Within r2SCAN+rVV10, NbTe2 (R-3m) is found to have a max. atomic moment of 0.21 μB, a net magnetization of 0.01 T, a Fermi-level spin polarization magnitude of 1 % and an energy of the lowest non-ferromagnetic order relative to the ferromagnetic state of 1 meV per magnetic atom. Li5Co2Cr3O10 (P-1) was studied in PBE, where its crystal density equals 4.53 g cm⁻³, its E_compound − E_competing phases equals 33 meV/atom and its cohesive energy Ec equals 4.91 eV/atom. A sheet of Sb2S3 (C2/m) (1 layer) was studied in PBE+D3(BJ), where its cleavage energy equals 0.31 J/m^2. Within SevenNet-0 (machine-learned potential), TlMgBi (P4/nmm) (remark: doubtful: it relaxed to a cell whose proportions differ from the given one's by over 8%) is found to have a c11 of 31.22 GPa, a c12 of 24.83 GPa, a c13 of 21.34 GPa, a c33 of 25.71 GPa and a c44 of -1.47 GPa. In experiments on unstrained BeS (ZnS type, F-43m), the density is 2.36 g/cm³. In experiments on unstrained BeS (zinc blende (B3), F-43m), a = 4.87 Å (powder, 300 K, energy-dispersive x-ray diffraction). Within PBEsol, zinc blende BeS (+0.8% uniaxial deformation along [111]) is found to have a lattice constant a of 4.859 Å, a crystal density of 2.378 g cm⁻³, a mean NN distance of 2.102 Å, a shortest Be–neighbor distance in the first coordination shell of 2.102 Å, a maximum first-shell Be–neighbour separation r_max of 2.111 Å and an average lateral strain of -0.135 %. Within r²SCAN, La3Ir2PtGa3 (P-62m) is found to have a bulk modulus of 105 GPa. Within PBEsol, marcasite-type OsAs2 is found to have a hole conductivity effective mass (directional harmonic mean) of 1.176 m0. B4As3N (P-43m) was studied in LDA, where its bulk modulus equals 178 GPa. MnNi6Ge4Si2 (P6/mmm) was studied in r²SCAN, where its max. atomic moment equals 3.74 μB, its net magnetization equals 0.00 T, its Fermi-level spin polarization magnitude equals 0.0 % and its energy of the lowest non-ferromagnetic order relative to the ferromagnetic state equals -82 meV per magnetic atom. Tm2Pt2In (P4/mbm) was studied in PBE (remark: 4f moments left out), where its net magnetization equals 0.00 μ_B/atom. Nb5CuSn3 (P63/mcm) was studied in r²SCAN, where its crystal density equals 8.90 g cm⁻³, its E_compound − E_competing phases equals 3 meV/atom, its cohesive energy Ec equals 5.27 eV/atom and its electronic DOS g(EF) equals 0.50 per eV per atom. Within r2SCAN+rVV10, Sc2CI2 (R-3m) is found to have a net magnetization of 0.00 μ_B/atom. Within HSE06, tolovkite (IrSbS) (P213) is found to have a computed direct band gap of 2.27 eV. WMoCSi (P3m1) was studied in LDA, where its electronic density of states near the Fermi level (within about 0.2 eV) equals 0.345 states/eV per atom and its mean Fermi velocity ⟨vF⟩ equals 4.406 10⁵ m/s. Within r²SCAN, Pd2Cu5Sn (P4/mmm) is found to have a cell volume per atom of 13.6 Å^3/atom. Zn6Te3S2Se (P-4m2) was studied in PBEsol, where its formation energy from the elements equals -0.54 eV/atom. Within r²SCAN, Sr2CuO2Cl2 (I4/mmm) is found to have a computed direct band gap of 1.24 eV. In experiments on Ga3P2Sb (alloy, F-43m), the band gap is 1.65 eV (film). Ga3P2Sb (P3m1) was studied in LDA, where its computed Eg equals 0.00 eV. Within r2SCAN+rVV10 with independent particles and HSE06's gap, where absorption reaches 1 per μm, InNbCl6 (P312) is found to have a photon energy at which the absorption coefficient reaches 1 μm⁻¹ of 1.10 eV. 4-nm-thick Hg-doped Ga17In19N36 was studied in VASP (HSE06 on PBE+U geometries), where its defect level above the VBM equals 0.7387 eV and its base-10 logarithm of the SRH lifetime τ_SRH equals -7.66 s. Within HSE06+D3, LaBiS3 (Pnma) is found to have a cell volume per atom of 23.5 Å^3/atom. Within r2SCAN+rVV10, Eu2CuGaSn2 (P3m1) is found to have a bulk modulus of 46 GPa. Within r²SCAN, Bi3CoRu3O13 (Cm) is found to have a crystal density of 7.76 g cm⁻³, an E_compound − E_competing phases of 28 meV/atom, a cohesive energy Ec of 4.57 eV/atom and an electronic DOS g(EF) of 0.12 per eV per atom. Measurements on B2O3 (amorphous, glass) find a refractive index of 1.447 (at 589 nm). Measurements on B2O3 (hexagonal, P3121) find a size of the birefringence of 0.033. beta-B2O3 (Cmc21) was studied in r2SCAN, of the electrons alone, at long wavelengths, where its refractive index equals 1.700 and its refractive index anisotropy (Δn) equals 0.030.